PdRuHfSi2 (I-4m2) was studied in PET-OMat-S (machine-learned potential), where its G_VRH equals 83.64 GPa, its Hill-averaged Young's modulus equals 217.3 GPa, its elastic tensor component C11 equals 268.6 GPa, its elastic tensor component C12 equals 155.0 GPa, its elastic tensor component C13 equals 112.8 GPa and its elastic tensor component C33 equals 327.2 GPa.
GaAlN2 (R3m) (-1% uniaxial strain along [1-100]) was studied in PBEsol, where its G_VRH equals 111.2 GPa, its Hill-averaged Young's modulus equals 281.3 GPa, its E_strain equals 1.068 meV/atom, its uniaxial stress (+ tensile, − compressive) equals -2.907 GPa and its Voigt-Reuss-Hill Poisson ratio ν_VRH equals 0.265.
PtAg (P-3m1) was studied in PBEsol, where its G_VRH equals 62.13 GPa, its Hill-averaged Young's modulus equals 168.3 GPa, its elastic tensor component C11 equals 323.6 GPa, its elastic tensor component C12 equals 152.4 GPa, its elastic tensor component C13 equals 124.9 GPa and its elastic tensor component C33 equals 293.4 GPa.
Within PET-MAD-S 1.6 (machine-learned potential), AlYScN3 (P3m1) is found to have a G_VRH of 121.9 GPa, a Hill-averaged Young's modulus of 300.8 GPa, an elastic tensor component C11 of 356.7 GPa, an elastic tensor component C12 of 124.2 GPa, an elastic tensor component C13 of 78.63 GPa and an elastic tensor component C33 of 422.7 GPa.
Within PET-OMAD-S (machine-learned potential), Co2IrTa (P4/mmm) is found to have a G_VRH of 159.4 GPa, a Hill-averaged Young's modulus of 402.4 GPa, an elastic tensor component C11 of 445.1 GPa, an elastic tensor component C12 of 251.6 GPa, an elastic tensor component C13 of 184.3 GPa and an elastic tensor component C33 of 416.0 GPa.
Within PBE, cubic ZnSe (external pressure of 2 GPa) is found to have a G_VRH of 27.24 GPa, a Hill-averaged Young's modulus of 71.74 GPa, an elastic tensor component C11 of 87.68 GPa, an elastic tensor component C12 of 54.10 GPa and an elastic tensor component C44 of 37.68 GPa. Measurements on ZnSe (F-43m) at ambient pressure find a shear modulus of 29.1 GPa and a Young's modulus of 70.3 GPa. Measurements on ZnSe (cubic ZnS structure, F-43m) at ambient pressure find a C11 of 81 GPa. Measurements on ZnSe (cubic, F-43m) at ambient pressure find a C12 of 49.8 GPa. Measurements on ZnSe (zincblende, F-43m) at ambient pressure find a C44 of 40 GPa (298 K).
Cu (Fm-3m) was studied in SevenNet-l3i5 (machine-learned potential), where its G_VRH equals 40.26 GPa, its Hill-averaged Young's modulus equals 111.2 GPa, its elastic tensor component C11 equals 182.6 GPa, its elastic tensor component C12 equals 141.8 GPa, its elastic tensor component C44 equals 63.27 GPa and its Voigt-Reuss-Hill Poisson ratio ν_VRH equals 0.381. In experiments on Cu (Fm-3m), the shear modulus is 46 GPa (fcc), the Young's modulus is 117 GPa (hard temper), the C11 is 168 GPa (fcc, single crystal, 298 K), the C12 is 119.9 GPa (fcc, single crystal, 298 K, adiabatic), the C44 is 75.7 GPa (single crystal, 298 K) and the Poisson's ratio is 0.36 (298 K).
Within PBEsol, B4AsN3 (P-43m) is found to have a G_VRH of 236.3 GPa, a Hill-averaged Young's modulus of 548.2 GPa, an ω_max(Γ) of the simulation cell of 1138 cm⁻¹, an excess enthalpy over a mechanical mixture of F-43m BN and F-43m BAs of 673.1 meV/atom, a Voigt-Reuss-Hill Poisson ratio ν_VRH of 0.160 and a Vickers hardness (empirical model) of 35.69 GPa.
Within PET-OMAD-S (machine-learned potential), ordered Rb0.5K0.5Br (P4/mmm) is found to have a G_VRH of 7.32 GPa, a Hill-averaged Young's modulus of 18.77 GPa, an ω_max(Γ) of the simulation cell of 101.5 cm⁻¹, an excess enthalpy over a mechanical mixture of Fm-3m KBr and Fm-3m RbBr of 7.094 meV/atom, a Voigt-Reuss-Hill Poisson ratio ν_VRH of 0.282 and a polycrystalline P-wave velocity of 2.779 km/s.
zircon VLuO4 was studied in PBEsol, where its G_VRH equals 54.86 GPa, its Hill-averaged Young's modulus equals 146.4 GPa, its elastic tensor component C11 equals 268.5 GPa, its elastic tensor component C12 equals 56.18 GPa and its elastic tensor component C13 equals 92.97 GPa.
Within PBEsol, zinc blende InP (+1.5% (111) biaxial strain) is found to have a G_VRH of 32.17 GPa, a Hill-averaged Young's modulus of 82.00 GPa, an E_strain of 4.565 meV/atom, a mean biaxial stress (tension positive) of 1.956 GPa and a Voigt-Reuss-Hill Poisson ratio ν_VRH of 0.275. Measurements on unstrained InP (F-43m) find a shear modulus of 34.3 GPa (isotropic average of measured elastic constants), a Young's modulus of 89 GPa and a Poisson's ratio of 0.292 (isotropic average of measured elastic constants).
Within PET-OMAD-S (machine-learned potential), ε-CoSi (external pressure of 1.5 GPa) is found to have a G_VRH of 122.6 GPa, a Hill-averaged Young's modulus of 312.8 GPa, an elastic tensor component C11 of 391.7 GPa, an elastic tensor component C12 of 153.5 GPa, an elastic tensor component C44 of 125.0 GPa and a Voigt-Reuss-Hill Poisson ratio ν_VRH of 0.276. Experimentally, CoSi (P213) at ambient pressure has a C11 of 345.3 GPa (single crystal, 300 K), a C12 of 131.3 GPa (single crystal, 300 K) and a C44 of 115.9 GPa (single crystal, 300 K).